DFT results

According to r2SCAN+rVV10 with HSE06 band edges, single-layer WSSe (Se side down) contacted by tantalum(111) (remark: this method failed a lab check: a barrier's change between two contacts, against spectra) has a Schottky barrier to the conduction band of 0.757 eV and a Schottky barrier to the valence band of 1.17 eV.
At the SCAN level, rhombohedral MgSiO<sub>3</sub> (magnesium metasilicate) (R32) (at 4 GPa) shows a cell volume per atom of 8.4 Å³/atom. In the lab, MgSiO3 (Pbca) at ambient pressure shows a volume of 10.42 Å³/atom (diffraction).
According to DFT-PBEsol, a thin (11-20)-oriented layer of RbCrVCl<sub>6</sub> (about 9 Å thick) has an ionization energy of 4.88 eV.
At the hybrid DFT (HSE06) level, monoclinic Th<sub>2</sub>SnO<sub>5</sub> (P2<sub>1</sub>/m) shows a computed direct band gap of 2.70 eV.